DFT results

| Formula | Symmetry | System | Method | Remark | Result | lab value |
|---|---|---|---|---|---|---|
| K2PdZn2Cl8 | C2/m | - | r2SCAN | doubtful: it relaxed to a cell whose proportions differ from the given one's by over 8% | hole mass (harmonic mean over directions) 2.405 m_e | - |
| calcium titanium oxide (Ca3Ti2O7) | Cmc21, No. 36 | - | HSE06 | - | computed least direct gap 4.12 eV | band gap = 3.94 eV (single crystal, 300 K, optical absorption) |
| α-VTeO4 | P21/c | at 600 K | r2SCAN+U+rVV10 | - | median speed (heat carriers along the worst direction) 1.6 km/s; median lifetime (heat carriers along the worst direction) 3.1 ps | - |
| CsKCoI4 | P21/m | - | r2SCAN+U+rVV10 | - | energy above hull 0.0 meV/atom; density 4.15 g/cm³; formation energy with spin-orbit coupling -1.129 eV/atom | - |
| scandium iron germanide (Sc4Fe7Ge6) | Im-3m, No. 229 | - | r2SCAN | - | site moments (Sc) -0.24 μB; site moments (Ge) -0.04 μB | - |
| hafnium rhodium germanide (Hf2RhGe2) | P4/mbm, No. 127 | - | r2SCAN | - | absorption of a small sphere in water (400 to 700 nm) 11 μm²/μm³; absorption of a small sphere in water (700 to 1350 nm) 3.8 μm²/μm³ | - |
| Ti2PdAg intermetallic | Fm-3m, No. 225 | - | LDA | - | density of states within about 0.2 eV of the Fermi level 1.682 states/eV per atom; mean Fermi velocity 2.261 10⁵ m/s; largest spin moment on one atom 0.000 μB | - |
| C11H14O2S | P21, No. 4 | - | r2SCAN+rVV10 | - | energy above hull 177 meV/atom; cohesive energy 4.68 eV/atom; density 1.43 g/cm³ | - |
| Fe5Pd7 intermetallic | P4/mmm, No. 123 | - | r2SCAN, quasi-harmonic to first order | - | mean linear thermal expansion at 300 K by r2SCAN 13.69 10⁻⁶/K; mean linear thermal expansion from 300 to 1000 K by r2SCAN 14.4 10⁻⁶/K; mean Grüneisen parameter at 300 K by r2SCAN 2.52; thermal pressure coefficient at 300 K by r2SCAN 7.23 MPa/K | - |
| rubidium thallium osmium oxide (Rb3TlOs2O8) | P-3m1, No. 164 | - | r2SCAN shifted to the HSE06 gap | - | computed onset above band gap 0.01 eV; onset of direct absorption at 10 per μm 2.46 eV; direct absorption at 589 nm 0.00 per μm; efficiency of an ideal solar cell 0.5 μm thick by direct absorption 13.2 % | - |
| W8CdCu8Ba15O48 | P-4m2, No. 115 | - | r2SCAN+U | - | lead of parallel spins over the best other order -20.6 meV per magnetic atom | - |
| strontium yttrium zinc oxide (SrY2ZnO5) | P4/ncc, No. 130 | - | r2SCAN | - | formation energy -3.14 eV/atom | - |
| Ca10(PO4)6Te | P-3 | - | r2SCAN | - | electron density of states mass 1.1 m_e; effective density of conduction states at 300 K 2.7e+19 per cm³; distance to the next conduction band 1.06 eV; hole mass 13 m_e; hole density of states mass 15 m_e; effective density of valence states at 300 K 1.5e+21 per cm³ | - |
| rubidium praseodymium gadolinium oxide (Rb2PrGdO4) | P-3m1, No. 164 | - | r2SCAN | - | hole mass (in the ab plane) 4.7 m_e | - |
| Al2MgTeS6 | C2/c, No. 15 | - | r2SCAN | - | elastic constant (C11) 99.4 GPa; elastic constant (C12) 33.7 GPa; elastic constant (C13) 33.0 GPa; elastic constant (C22) 78.4 GPa; elastic constant (C23) 35.6 GPa; elastic constant (C33) 109 GPa | - |
| Pt(001) on top of CaO(001) (rock salt structure) | - | - | r2SCAN+rVV10 with HSE06 band edges | - | electron barrier 3.33 eV | - |
| YbCuGe | P63/mmc | - | r2SCAN | - | elastic constant (C11) 173 GPa; elastic constant (C12) 58.1 GPa; elastic constant (C13) 58.9 GPa; elastic constant (C33) 60.9 GPa; elastic constant (C44) 48.5 GPa | - |
| Mg2AgGa9 intermetallic | P4/mmm, No. 123 | - | r2SCAN | - | resistivity times mean free path along worst axis 11.2 ×10⁻¹⁶ Ω m² | - |
| monolayer MoS2 on Hf(0001) | - | - | r2SCAN+rVV10 with HSE06 band edges | the sheet didn't stay whole; this method failed a lab check: a barrier's change between two contacts, against spectra | electron barrier 0.876 eV; hole barrier 1.20 eV | - |
| BaAgN | C2/m | - | r2SCAN+rVV10 | - | colour CIELAB (L*) 73; colour CIELAB (a*) -4; colour CIELAB (b*) 2; colour CIELAB (C*) 5 | - |
| Cu3Cr8GeS16 | R3m | - | r2SCAN | - | volume 17.4 Å³/atom | - |
| SbAsTeSe2 | R3m, No. 160 | - | r2SCAN+SOC | The undoped crystal's own electrons and holes change the coefficient by 10 μV/K or more up to 10¹⁹ per cm³ at 600 K and up to 10²⁰ at 900 K, and the second set's often at heavier doping and lower temperature too. Those values hang on the gap, and on giving electrons and holes the same relaxation time. r2SCAN usually makes a gap too narrow. HSE06 gives these bands a gap of 0.32 eV | undoped Seebeck coefficient (300 K) -96 μV/K | - |
| SnVSe2 | P63/mmc | - | r2SCAN+SOC | - | orbital moments (spins along a, V) -0.009 μB | - |
| Ta2RhPd6 intermetallic | C2/m, No. 12 | - | r2SCAN | - | volume 15.2 Å³/atom | - |